- cubic NbNiSn (space group F-43m), at 4.5 GPa: r2SCAN average volume per atom 17.3 Å^3/atom
- CaLaZr2O6 (space group R32): HSE06 average volume per atom 13.5 Å^3/atom
- orthorhombic InAu2Bi (space group Pmma): r2SCAN average volume per atom 24.3 Å^3/atom
- orthorhombic Sc3Sn (space group Pmmn): r2SCAN average volume per atom 22.8 Å^3/atom
- hexagonal BaMgMo3O8 (space group P63mc): r2SCAN average volume per atom 14.8 Å^3/atom
- cubic HfFeIrIn (space group F-43m): PBEsol average volume per atom 15.7 Å^3/atom
- trigonal MoMn3C2 (space group P-3m1): r2SCAN average volume per atom 11.3 Å^3/atom
- D022 Pd3In: PBEsol average volume per atom 15.6 Å^3/atom
- Heusler Rh2CuSn: rMS-RPBEl average volume per atom 14.6 Å^3/atom [experimental value: volume = 14.51 Å³/atom (diffraction)]
- tetragonal V5RuGe2 (space group P-4m2): BEEF-vdW average volume per atom 13.4 Å^3/atom
- monoclinic VSiO3 (space group C2/c): r2SCAN+rVV10 average volume per atom 10.3 Å^3/atom
- monoclinic TiSi2O6 (space group C2), +2.4% uniaxial strain along [010]: MACE-MPA-0 (machine-learned potential) average volume per atom 15.5 Å^3/atom
- ThCr4Al8 (space group I4/mmm): r2SCAN average volume per atom 16.5 Å^3/atom
- YAP (YAlO3): PET-OMat-S (machine-learned potential) average volume per atom 10.4 Å^3/atom [experimental value: YAlO3 (P63/mmc): volume = 12.34 Å³/atom (diffraction)]
- rhombohedral Ti3MoC3N (space group R3m): r2SCAN average volume per atom 10.0 Å^3/atom
- orthorhombic BaMg2O3 (space group Immm): MACE-MPA-0 (machine-learned potential) average volume per atom 13.7 Å^3/atom
- trigonal Rh3Ag2Sb (space group P-3m1), -1.2% biaxial strain in the (0001) plane: HSE06 average volume per atom 15.4 Å^3/atom
- rhombohedral Rb2Ba4Mn5TeO18 (space group R-3m): r2SCAN+U average volume per atom 13.3 Å^3/atom
- monoclinic AuS (space group C2/m): r2SCAN+rVV10 average volume per atom 21.6 Å^3/atom
- rhombohedral LiBa3RuO6 (space group R-3c): r2SCAN average volume per atom 15.5 Å^3/atom
- β-WSi2: r2SCAN average volume per atom 13.3 Å^3/atom [experimental value: WSi2 (I4/mmm): volume = 13.48 Å³/atom (diffraction)]
- tetragonal TiV2Cr (space group P4/mmm): r2SCAN average volume per atom 13.7 Å^3/atom
- monoclinic V3Sb(PO4)4 (space group Pm): r2SCAN+U average volume per atom 12.4 Å^3/atom
- Zn3STe2 (space group I212121): PBEsol average volume per atom 22.5 Å^3/atom
- MgZrIn6 (space group P4/mmm): PET-MAD-S 1.6 (machine-learned potential) average volume per atom 22.9 Å^3/atom
- rhombohedral Na2SiSO6 (space group R3): SevenNet-0 (machine-learned potential) average volume per atom 10.0 Å^3/atom
- tetragonal V8Pt (space group I4/mmm): r2SCAN average volume per atom 13.4 Å^3/atom
- pyrite-type GeO2: LAK average volume per atom 8.8 Å^3/atom [experimental value: GeO2 (P42/mnm): volume = 9.21 Å³/atom (diffraction)]
- orthorhombic TiPtGe2 (space group Pmc21): PBEsol average volume per atom 16.3 Å^3/atom
- trigonal HgCdZn2Ti9N8 (space group P3m1): r2SCAN average volume per atom 11.5 Å^3/atom
- monoclinic Li2Mg8InGaO12 (space group C2/m): r2SCAN+rVV10 average volume per atom 9.3 Å^3/atom
- TiP-type HfAs (space group P63/mmc), +1% biaxial strain in the (0001) plane: PBEsol average volume per atom 19.6 Å^3/atom